DFT results

- orthorhombic scandium nickel silicide (Sc2Ni2Si) (Immm): r²SCAN Ni quadrupolar coupling magnitude 19.8 MHz, highest ν_NQR(Ni) 9.88 MHz, V_zz at the Si nucleus 2.65 ×10²¹ V/m², EFG asymmetry parameter η at the Si site 0.79
- amorphous La0.6Si0.4O1.03N0.44 on GaN: r²SCAN with hybrid band edges (remark: a learned potential made the glass) valence band offset E_v(semiconductor) − E_v(insulator) -0.434 eV
- triclinic Cs2Li2SiSe4 (P-1): r²SCAN+rVV10 V_zz at the Si nucleus -1.75 ×10²¹ V/m², EFG asymmetry parameter η at the Si site 0.52
- rhombohedral intermetallic La4MgZn2Ga (R-3m): r²SCAN D(E_F) 1.09 per eV per atom
- SrAlAs (Pnma): r²SCAN+rVV10 worst-axis ρ_0λ 327 ×10⁻¹⁶ Ω m²
- monoclinic Li2Hg2TeO6 (C2/m): HSE06 computed energy band gap 3.29 eV
- rhombohedral intermetallic Co3Ni2 (R-3m): MACE-MPA-0 (machine-learned potential) B_0 205 GPa
- layered perovskite neodymium dititanate: r²SCAN C44 53.6 GPa, C55 83.7 GPa, C66 123 GPa, C15 0.4 GPa, C25 1.1 GPa, C35 0.1 GPa
- Lu4GeC2 (R-3m): r²SCAN+D4 (remark: the magnetic order is undecided) maximum local moment m_max 0.02 μB, magnetization 0.04 T, magnitude of the spin polarization at the Fermi level 12 %
- monoclinic PbSn(PO4)2 (P2_1/c): r²SCAN C44 62.9 GPa, C55 42.8 GPa, C66 48.3 GPa, C15 9.0 GPa, C25 12.5 GPa, C35 15.4 GPa
- tetragonal intermetallic Au5ZnBi (P4/mmm): r²SCAN (remark: metallic, and in good metals electrons carry most of the heat) Pugh's ductility index (B/G) 4.61, v_l 3.07 km/s, transverse wave speed c_T 1.26 km/s, average sound speed v_avg 1.43 km/s, Debye temperature (Θ_D) 157 K, κ_ph,min 0.42 W/(m K)
- hexagonal lutetium telluride (Lu8Te) (P-62m): r²SCAN DOS at E_F with SOC 0.84 per eV per atom
- monoclinic Fe3Se4S2 (Pm), Mössbauer signal from 57Fe nuclei: r²SCAN site-averaged ⁵⁷Fe isomer shift δ_IS referenced to bcc iron 0.34 mm/s
- Rh3PtIn4 (I4/mmm): r²SCAN unscreened Drude plasma frequency ħω_p 5.38 eV, smallest eigenvalue of the unscreened plasma frequency tensor 4.19 eV, lowest plasmon energy ħω_pl 12.21 eV, −Re(ε)/Im(ε) at a wavelength of 633 nm 0.05, solar absorptance α_s (opaque) 43 %, visible transmittance T_vis at a film thickness of 10 nm 36 %
- rhombohedral magnesium indium tantalum oxide (Mg2InTaO6) (R3): r²SCAN electron polaron coupling constant α 2.68, polaron binding energy E_pol (electron) 217 meV, electron-polaron mass m_pol 2.0 m0, mean polar LO phonon energy 78 meV
- hilgardite-1A (Ca2B5O9Cl·H2O) (P1): r²SCAN mean atomic volume 10.3 Å^3/atom; vs experiment: volume = 10.24 Å³/atom (297 K, diffraction)
- hexagonal CsYSeS (P6_3mc): r²SCAN+rVV10 effective mass of electrons 0.51 m0
- tetragonal In(101) on top of hexagonal MnAs(10-11): r²SCAN+rVV10 W_sep 1.29 J m⁻², shortest film–substrate distance 2.83 Å, interfacial contact potential 0.525 eV
- farringtonite-type MgCo2(PO4)2, calculated at 300 K: r²SCAN+U 3rd-order/2nd-order force ratio in percent for thermal displacements with classical statistics 14, percentage contribution of four-phonon processes to the scattering of heat-carrying phonons 11, tunnelling contribution as a percentage of thermal conductivity 7
- monoclinic nitrogen (C2/m), under an applied pressure of 1 GPa: HSE06+BSE E_b^exc of the direct-exciton ground state 5.756 eV, excitation energy of the lowest-lying bright excitonic state 7.562 eV, refractive index at λ = 589 nm from the Bethe–Salpeter equation 1.451; vs experiment: N2 (solid) at ambient pressure: refractive index = 1.22 (at 488 nm, 60 K)
- clinopyroxene calcium magnesium metasilicate, Si monovacancy, Δμ at the growth limit of lowest defect ΔH_f: r²SCAN with HSE06 band edges E_form at the VBM (q = +2) 2.57 eV, E_form at the VBM (q = +1) 3.33 eV, E_form at the VBM (q = 0) 5.21 eV, E_form at the VBM (q = -1) 7.65 eV, E_form at the VBM (q = -2) 11.58 eV, E_form at the VBM (q = -3) 15.56 eV
- monoclinic InSbSe (Pm): r²SCAN+rVV10 effective mass of holes at 19° to the c-axis 0.37 m0, m*_h,b 0.93 m0, hole effective mass at 19° from the normal to the bc plane 2.3 m0
- Sc5Mg2Co2Pd (P4/mbm): r²SCAN with spin–orbit coupling local orbital moment on Co for spin quantisation along the a axis 0.033 μB
- LiSc2I6 (P-1): r²SCAN+rVV10 shifted to the HSE06 gap long-wavelength index of refraction 2.35, high-frequency dielectric constant ε_∞ 5.54, optical birefringence (λ → ∞) 0.571, birefringence at 589 nm 2.123, direct optical absorption onset E_onset at 1 μm⁻¹ 1.36 eV, computed offset of the absorption onset above the band gap 0.28 eV
- trigonal sodium calcium lanthanum fluoride (NaCaLaF6) (P3), -1% (0001) biaxial strain: HSE06 computed energy band gap 9.72 eV
- trigonal intermetallic BaPb2 (P-3m1): vdW-DF2 c44 17.24 GPa, Hill-averaged Poisson ratio 0.290, longitudinal wave speed c_L in a polycrystal 2.406 km/s, transverse sound velocity v_t of the polycrystalline aggregate 1.309 km/s, elastic-constant Debye temperature T_D 124.6 K
- monoclinic intermetallic Sc4FeZn (C2/c): r²SCAN total magnetic moment per atom 0.00 μ_B/atom
- tetragonal rhodium tungsten oxide (Rh2WO6) (P4_2/mnm), (100) slab: r²SCAN surface formation energy 1.59 J m⁻²
- TbHo3S6 (P21/m), Tb vacancy, in the growth that favours it most: r²SCAN with HSE06 band edges (remark: further charges may be stable) formation energy with the Fermi level at midgap 2.10 eV
- orthorhombic copper indium hafnium sulfide (CuInHfS4) (Imma), Nb on the Hf site: HSE06 ε(1+/0) − E_v 0.61 eV, E_c − ε(1+/0) 0.69 eV, ε(0/1−) − E_v 1.13 eV, E_c − ε(0/1−) 0.17 eV
- BaYCuS3 (Cmcm): r²SCAN mean static relative permittivity ε_s 14.1, average polar phonon energy 31 meV, mean energy of the phonon modes ⟨E_ph⟩ 21 meV
- HfPSe (Immm): r²SCAN C44 75.6 GPa, C55 90.3 GPa, C66 63.4 GPa